First-principles data

Compound; Symmetry; Case; experiment; Theory; Remark; Result
LaPO4; P6222; at 300 K; -; DFT (r2SCAN); -; "force from third-order IFCs as % of that from second-order IFCs at classical thermal displacements 13; percent 4-phonon contribution to τ⁻¹ of heat-carrying phonons 10; percentage contribution of tunneling to thermal conductivity 6"
Be₂GeSiN₄; Pmn2₁; -; -; DFT (r2SCAN); no self-trapped carrier was found; E_ST(h⁺) 0.00 eV
CaMgSn; P6̄2m; evaluated at temperature T = 600 K; -; DFT (r2SCAN); -; "force from third-order IFCs as % of that from second-order IFCs at classical thermal displacements 27; percent 4-phonon contribution to τ⁻¹ of heat-carrying phonons 8; percentage contribution of tunneling to thermal conductivity 8"
LaCo5Zn7; Imm2; -; -; DFT (r2SCAN); -; "smallest cobalt–cobalt separation d_min 2.43 Å; first-neighbor distance r(Co–Zn) 2.50 Å; smallest zinc–zinc separation d_min 2.60 Å; first-neighbor distance r(La–Zn) 2.98 Å"
BaSiO₃ (001) [P2₁2₁2₁] on top of AgAlTe₂ (110) [I4̄2d]; -; -; -; r²SCAN+rVV10 with HSE06 band edges; -; "valence band offset E_v(BaSiO₃) − E_v(AgAlTe₂) -2.80 eV; conduction band offset E_c(BaSiO₃) − E_c(AgAlTe₂) 1.70 eV"
niobium tin carbide MAX phase; -; -; bulk modulus = 180 GPa (211 MAX phase, hexagonal, powder, 300 K, high-pressure synchrotron XRD in DAC); rev-vdW-DF2; -; K_0 168 GPa
CsAuBi₂; P2/m; -; -; hybrid DFT (HSE06); -; computed bandgap 0.00 eV
AuSbF₆; Fm3̄m; -; -; hybrid DFT (HSE06); -; computed bandgap 2.07 eV